First-principles data

NaAu2Ga2 (Pmmn), no spin by r2SCAN -> heat of formation -0.33 eV per atom
hexagonal VTaC₂ (P-6m2) by PBEsol -> heat of formation -0.37 eV per atom
rhombohedral Rb₄CdAs₂ (R-3m) by r²SCAN+rVV10 -> heat of formation -0.52 eV per atom
trigonal InGaAs₂ (P3m1) by r2SCAN -> heat of formation -0.39 eV per atom
Ba2PdH6 (I4/mmm) by r2SCAN -> heat of formation -0.50 eV per atom
Tl4SnSe3 (I4/mcm) by r²SCAN+rVV10 -> heat of formation -0.41 eV per atom
hexagonal ScGaO₃ (P6₃/mmc) by r2SCAN -> heat of formation -2.96 eV per atom
orthorhombic LaMnO₃ by r2SCAN -> heat of formation -3.01 eV per atom; vs measured: formation enthalpy -1425 kJ/mol (298.15 K, experimental standard enthalpy)